Computed values

PET-MAD-S 1.6 (machine-learned potential) gives potassium pentafluoroaluminate (#123) an average volume per atom of 16.0 Å³ per atom. As measured, it has a volume of 16.45 Å³/atom (diffraction).
r²SCAN gives HfCuGa5 (#123) an average volume per atom of 16.5 Å³ per atom.
r²SCAN predicts that ZrVGe (I4/mmm) has an average volume per atom of 17.1 Å³ per atom.
N12-SX predicts that RhNi3Al4 (#123) has an average volume per atom of 12.1 Å³ per atom.
r2SCAN+U predicts that RbBaPuBr6 (P-31c) has an average volume per atom of 43.5 Å³ per atom.
MACE-MPA-0 (machine-learned potential) predicts that Zr2As2TeSe (#44) has an average volume per atom of 22.2 Å³ per atom.
r²SCAN gives MgBe2As2 (#164) an average volume per atom of 15.9 Å³ per atom.
r²SCAN gives CoIr2Zn (R3m) an average volume per atom of 13.3 Å³ per atom.
r²SCAN gives ScPd2Ge (#63) an average volume per atom of 16.6 Å³ per atom.
r2SCAN+rVV10 predicts that CuInSn2SiN4 (#14) has an average volume per atom of 14.8 Å³ per atom.
r²SCAN gives Ca2Cu3Ga4Si (#115) an average volume per atom of 17.4 Å³ per atom.
r2SCAN+rVV10 gives Hf4TiSSe9 (#156) an average volume per atom of 24.3 Å³ per atom.
PET-OMat-S (machine-learned potential) predicts that Ca2IrNi3P4 (#115) has an average volume per atom of 14.9 Å³ per atom.
r²SCAN gives RaLuAgS3 (#12) an average volume per atom of 25.0 Å³ per atom.
r2SCAN+U gives Tl2CoF6 (#12) an average volume per atom of 13.9 Å³ per atom.
PBEsol gives Hf4Pd3Au (#6) an average volume per atom of 18.4 Å³ per atom.
r2SCAN+rVV10 gives Ba8RhAs3Cl4 (#166) an average volume per atom of 35.0 Å³ per atom.
r²SCAN predicts that CaLaPt2 (#38) has an average volume per atom of 24.0 Å³ per atom.
mBEEF gives BaSr2CaSe4 (P2/m) (-3% uniaxial strain along [100]) an average volume per atom of 31.3 Å³ per atom.
r2SCAN+rVV10 predicts that C12H12CdI2N6 (#2) has an average volume per atom of 11.8 Å³ per atom. In the lab, C12H12CdI2N6 (P-1) shows a volume of 12.37 Å³/atom (296 K, diffraction).
r²SCAN gives YAu2 (I4/mmm) an average volume per atom of 20.9 Å³ per atom.
r²SCAN predicts that La2Mn3Cu9As7 (#174) has an average volume per atom of 17.4 Å³ per atom. Experiment gives it a volume of 16.37 Å³/atom (173 K, diffraction).
r2SCAN+rVV10 predicts that Rb2RuCl4F2 (C2/m) has an average volume per atom of 24.3 Å³ per atom.
r²SCAN gives Ba3MgMn6Cu2As6Te2 (#44) an average volume per atom of 23.6 Å³ per atom.